DFT results

1. Al₂CuRe₂ (No. 139): r2SCAN+rVV10 formation energy -0.27 eV per atom
2. C₂TaZr (No. 115): r2SCAN formation energy -0.38 eV per atom
3. Co₆IrPd (No. 225): PBE formation energy 0.05 eV per atom
4. Au₂BiSn (No. 187): MACE-MPA-0 (machine-learned potential) formation energy -0.12 eV per atom
5. PtW₃ (No. 11): r2SCAN formation energy -0.10 eV per atom
6. Cs₂S (caesium sulphide) (No. 136), ISPIN = 1: r2SCAN+rVV10 formation energy -1.12 eV per atom; vs experiment: Cs2S (Pnma): formation enthalpy = -359.8 kJ/mol (298.15 K, National Bureau of Standards evaluated thermochemical table)
7. Na3Sc3Te2Se4 (R3m): r2SCAN formation energy -1.68 eV per atom
8. BaBiNa (No. 62): r2SCAN+rVV10 formation energy -0.97 eV per atom
9. AsCsMoO₆ (No. 62): r2SCAN formation energy -1.86 eV per atom
10. AlPt₂Sn₂ (No. 115): PBEsol formation energy -0.39 eV per atom
11. GaN₄PZn₂ (No. 82): r2SCANh formation energy -0.62 eV per atom
12. LaTe2 (P4/nmm): PBE formation energy -1.40 eV per atom
13. NiZr2S4 (Cm): r2SCAN formation energy -1.57 eV per atom
14. InLiSe₄Sn (No. 82): r2SCAN+rVV10 formation energy -0.75 eV per atom
15. SbAl2P2As (P3m1): PBEsol formation energy -0.16 eV per atom
16. NVW (No. 129): PBEsol formation energy -0.47 eV per atom
17. Ru₂O₃ (ruthenium sesquioxide) (No. 15): MACE-MPA-0 (machine-learned potential) formation energy -0.89 eV per atom
18. LaO₆Sc₂Y (No. 6): PBE formation energy -3.43 eV per atom
19. WO₂Br₂ (tungsten dibromide dioxide) (No. 9): HSE06+D3 formation energy -1.37 eV per atom; vs experiment: WO2Br2 (phase not stated): formation enthalpy = -170.3 kcal/mol (298 K)
20. ordered Sn₀.₅Si₀.₅O₂ (No. 109): LDA (remark: doubtful: it includes the strain energy of another functional's geometry) formation energy -2.44 eV per atom
21. Br₅LuTeTh (No. 6): rev-vdW-DF2 formation energy -1.62 eV per atom
22. NTaW (No. 156): AM05 formation energy -0.55 eV per atom
23. Lu₂W₃O₁₂ (lutetium tungstate) (No. 60): r2SCAN formation energy -2.83 eV per atom
24. S₂Sb₂Se (No. 160): r2SCAN+rVV10 formation energy -0.26 eV per atom
25. MnFe2O4 (Cmcm): HSE06 formation energy -1.75 eV per atom; vs experiment: MnFe2O4 (Fd-3m): formation enthalpy = -1230 kJ/mol (298 K, thermochemical tables)
26. BeCoO₂ (No. 122): r2SCAN formation energy -2.00 eV per atom
27. NaSr (No. 221): PBEsol+D3(BJ) formation energy 0.04 eV per atom
28. Ir₅ScZn₄ (No. 12): r2SCAN formation energy -0.40 eV per atom
29. CoO₆TiY₂ (No. 14): r2SCAN+U formation energy -3.28 eV per atom
30. YNiO3 (Pnma): r2SCAN formation energy -2.52 eV per atom
31. AgTi (No. 129): BLYP+SOC (remark: doubtful: it includes the strain energy of another functional's geometry) formation energy 0.03 eV per atom; vs experiment: formation enthalpy = -3.199 kJ/mol, or -0.01658 eV/atom (powder, direct synthesis calorimetry)
32. Rb2PtP2 (Cmcm): r2SCAN formation energy -0.65 eV per atom